Calculated properties

compound & space group & case & theory & remark & result & experimental value \\
\hline
Y2AgCuO4 & P-6m2 & - & r2SCAN & signs depend on the cell's orientation & Pockels coefficient (r22) -0.45 pm/V & - \\
Cd4SeF6 & R-3m & - & r2SCAN & - & r2SCAN gap without the coupling 0.69 eV & - \\
Ti10SiO22 & C2 & - & r²SCANh & - & volume 11.0 Å³/atom & - \\
cubic CuBr(110)/zinc-blende BeTe(110) & - & - & r²SCAN+rVV10 & - & work of separation 0.791 J/m²; shortest distance across 2.31 Å; interface dipole -0.172 eV & - \\
TcCs2I5Br & I4mm & - & r²SCAN+rVV10 & - & nearest neighbours (Tc–Br) 2.54 Å; nearest neighbours (Tc–I) 2.73 Å; nearest neighbours (Cs–I) 3.99 Å & - \\
tetragonal BaO2 & - & (001) surface plane & r2SCAN & - & surface ionization energy 4.59 eV & - \\
MgCaBaSb2 & Cmc21 & electrons & HSE06 with spin–orbit coupling & - & highest power factor over relaxation time (300 K) 3.5 ×10¹⁰ W/(m K² s); highest power factor over relaxation time (600 K) 9.6 ×10¹⁰ W/(m K² s); highest power factor over relaxation time (900 K) 20 ×10¹⁰ W/(m K² s) & - \\
YLaSe3 & Pnma & calculated at 300 K & r²SCAN+rVV10 & - & lattice thermal conductivity (a) 2.0 W/(m K); lattice thermal conductivity (b) 3.3 W/(m K); lattice thermal conductivity (c) 1.5 W/(m K) & - \\
C14H10N2O4S & P-1 & - & r²SCAN+rVV10 & - & nearest neighbours (C–H) 1.08 Å; nearest neighbours (O–N) 1.23 Å; nearest neighbours (C–C) 1.36 Å; nearest neighbours (C–N) 1.40 Å; nearest neighbours (O–S) 1.43 Å & - \\
PbAlO4B & Pnma & - & PBE+D3 & - & lattice constant a 6.899 Å; lattice constant b 5.777 Å; lattice constant c 8.163 Å & a = 6.921, b = 5.713, c = 8.021 Å (diffraction, on the paper's own axes) \\
LiK2As & R3m & - & PET-OMat-S (machine-learned potential) & doubtful: it relaxed to a cell whose proportions differ from the given one's by over 8% & lowest optical phonon at the zone centre (negative if imaginary) 100.9 cm⁻¹ & - \\
RhCdHoO4 & Imma & - & r2SCAN & - & hydrostatic bulk modulus 129 GPa & - \\
CoNdSi3 & I4mm & - & r2SCAN & - & formation energy -0.56 eV/atom & - \\
Al4GaAgS8 & P-42m & calculated at 600 K & r2SCAN & - & frequency below which heat is carried in 100 nm grains (50%) 104 cm-1; frequency below which heat is carried in 100 nm grains (90%) 319 cm-1 & - \\
HgGeSe & P3m1 & - & r²SCAN+rVV10 and r²SCAN & - & largest clamped film e31f 0.73 C/m²; largest harvesting figure 4.6 GPa & - \\
rocksalt VC & - & [110], [001] shear strain component = +1.12% & r2SCAN & - & density of states within about 0.2 eV of the Fermi level 0.541 states/eV per atom; mean Fermi velocity 4.862 10⁵ m/s; energy relative to the unstrained cell 0.725 meV/atom; shear stress 2.353 GPa & - \\
2H-MoS2 & P63/mmc & Cl–C defect pair (Cl_S–C_S) & r2SCAN & - & transition level above valence band (+1/0) -0.07 eV; transition level above valence band (0/-1) 0.44 eV & - \\
MoLi2O3 & C2/m & - & r2SCAN & - & mean spins with what they induce (Mo) 1.31 μB & - \\
rhombohedral MoS2(0001)/monoclinic As2S3(010) interface & - & - & r²SCAN+rVV10 with HSE06 band edges & - & valence offset (film less substrate) 0.56 eV; conduction offset (film less substrate) -0.73 eV & - \\
In2S3 & P21/m & - & SOGGA & - & volume 22.8 Å³/atom & In2S3 (R-3c): volume 21.83 Å³/atom (diffraction) \\
BaNbP2O8 & C2/m & - & r²SCAN and HSE06 & - & strongest infrared line 931 cm-1; strongest infrared line's intensity 3443 km/mol; total infrared intensity 12129 km/mol; highest polar longitudinal frequency 1186 cm-1 & - \\
CuRh6Ti5 & Immm & - & r2SCAN & - & volume 14.4 Å³/atom & - \\
Co21W2B6 & Fm-3m & - & r2SCAN & - & net spin moment (with spin-orbit coupling) 24.38 μB per formula unit & - \\
Mn2TiB2 & I4/mmm & - & r2SCAN & - & resistivity times mean free path along worst axis 16.6 ×10⁻¹⁶ Ω m² & - \\
Pt2ScY & Amm2 & - & r2SCAN & - & mean Bader basin volume (Y) 14.3 Å³; mean Bader basin volume (Sc) 11.3 Å³; mean Bader basin volume (Pt) 28.0 Å³ & - \\
YS2 & P21/c & - & r2SCAN & - & bulk modulus 85 GPa & - \\
AlCu & Pmma & - & r2SCAN & - & volume 13.0 Å³/atom & AlCu (C2/m): volume 14.03 Å³/atom (diffraction) \\
Sr7HfB6O18 & R-3 & N dopant on an O site (N_O), 18f site at (0.04, 0.16, 0.38), most favorable growth conditions for the defect & r²SCAN with HSE06 band edges & - & formation energy with Fermi level at valence band top (charge +1) 1.78 eV; formation energy with Fermi level at valence band top (charge 0) 2.48 eV; formation energy with Fermi level at valence band top (charge -1) 4.82 eV & - \\
La4Si2O7S3 & I41/amd & - & r²SCAN with spin–orbit coupling & - & valence spin splitting 0.00 meV; valence spin splitting coefficient α 0.00 eV Å; conduction spin splitting 0.00 meV; conduction spin splitting coefficient α 0.00 eV Å & - \\
Sr2Pa2O5Se2 & I4/mmm & - & r2SCAN & - & electron mass (in the ab plane) 8.4 m_e & - \\
triplite-type Co2PO4F & C2/c & - & HSE06 & - & sizes of the largest moments within atomic spheres (Co) 2.64 μB & - \\
Sb4S5Cl2 & Pnma & - & r²SCAN+rVV10 & - & electron mass (along b) 0.44 m_e; electron mass (along c) 0.62 m_e; electron mass (along a) 1.1 m_e & - \\